Calculated properties

formula & space group & case & method & computed band gap [eV] & experiment \\
\hline
hexagonal V$_2$CN & P$\bar{6}$m2 & - & TPSS & 0.0 & - \\
orthorhombic MnNi$_5$Pt$_2$ & Pbam & - & r2SCAN & 0.0 & - \\
orthorhombic WTiSi & Pmmn & lattice parameters set to WMoSi values & SCAN & 0.0 & - \\
tetragonal Pt$_2$AuZn$_3$(110) & P4/mmm & slab thickness = 4.0 Å & PBEsol & 0.0 & - \\
rhombohedral Rb$_2$Ca(SeO$_3$)$_2$ & R$\bar{3}$m & - & HSE06 & 5.9 & - \\
OsO2F4 & P61 & - & DD-RSH-CAM & 6.1 & - \\
hexagonal Nb$_3$N & P$\bar{6}$m2 & - & HISS & 0.0 & - \\
Y2Pd3In5 & Cmc21 & - & r2SCAN & 0.0 & - \\
hexagonal Ce$_3$CoAlS$_7$ & P6$_3$ & - & r2SCAN & 0.0 & - \\
triclinic Mo$_2$O$_2$IBr$_3$ & P1 & - & r2SCAN & 0.0 & - \\
monoclinic V$_5$Se$_8$ & C2/m & - & HSE06 & 0.1 & - \\
cubic Rb$_2$MnCl$_6$ & Fm$\bar{3}$m & two-up, two-down spin sequence & r2SCAN & 1.4 & - \\
rhombohedral CdBe$_3$STe$_3$ & R3m & - & MS0 & 2.0 & - \\
cubic perovskite SrFeO$_3$ & - & - & LDA & 0.0 & SrFeO3 (Pm-3m): band gap = 0.0 eV (film, ellipsometry) \\
YC6 & R-3m & - & LDA & 0.0 & - \\
otavite (CdCO$_3$) & - & - & SCAN & 3.4 & - \\